First-principles data

Task: estimate the r2SCAN result for MgGa(CN2)N (P3m1).
Answer: ΔE$_{f}$ -0.5 eV/atom

Q: What does r2SCAN give for KTlCN2 (Cm)?
A: The mean atomic volume is 19 Å3/atom.

Q: What does PBEsol give for AuSbSr (#194)?
A: The Voigt–Reuss–Hill shear modulus is 30.99 GPa, the E$_{VRH}$ is 78.28 GPa, the single-crystal elastic constant C11 is 138.3 GPa, the single-crystal elastic constant C12 is 61.93 GPa, the single-crystal elastic constant C13 is 23.57 GPa and the single-crystal elastic constant C33 is 60.38 GPa.

Q: What does r2SCAN give for half-Heusler GePtTi (#216)?
A: The crystallographic density D$_{x}$ is 9.97 g/cc and the crystal binding energy relative to isolated atoms is 5.72 eV/atom.

Q: What does PBE give for scheelite-type strontium molybdate (#88)?
A: The ΔE$_{f}$ is -2.6 eV/atom.
As measured, it has a formation enthalpy of -1559 kJ/mol (tetragonal).

Task: estimate the r2SCAN+U result for usovite-type Ba$_{2}$CaCr$_{2}$CuF$_{14}$.
Answer: mean atomic volume 14 Å3/atom
In experiments on Ba2CaCr2CuF14 (C2/c), the volume is 13.40 Å³/atom (diffraction).

Task: estimate the r2SCAN+rVV10 result for BSeCl (Amm2).
Answer: mean atomic volume 24 Å3/atom

Q: What does r2SCAN give for galena (PbS) (Fm-3m)?
A: The mean atomic volume is 27 Å3/atom.
In the lab, it shows a volume of 25.98 Å³/atom (200 K, diffraction).

Q: What does PBEsol give for sodium indate (#166) (+3.6% biaxial strain in the (0001) plane)?
A: The Voigt–Reuss–Hill shear modulus is 50.79 GPa, the E$_{VRH}$ is 125.4 GPa, the single-crystal elastic constant C11 is 180.5 GPa, the single-crystal elastic constant C12 is 55.78 GPa and the single-crystal elastic constant C13 is 34.81 GPa.

Q: What does r2SCAN give for alpha-ThSi2-type lanthanum disilicide (#141)?
A: The intrinsic resistivity at 300 K is 23 micro-ohm cm.
In experiments on it, the resistivity is 236 μΩ cm (tetragonal).

Task: estimate the r2SCAN+rVV10 result for F$_{5}$PbY (#11).
Answer: magnetization M 0.0 Bohr magnetons per atom

Q: What does r2SCAN give for fluorite-type niobium dihydride (+2.4% uniaxial strain along [001], other dimensions held)?
A: The intrinsic resistivity at 300 K is 15 micro-ohm cm.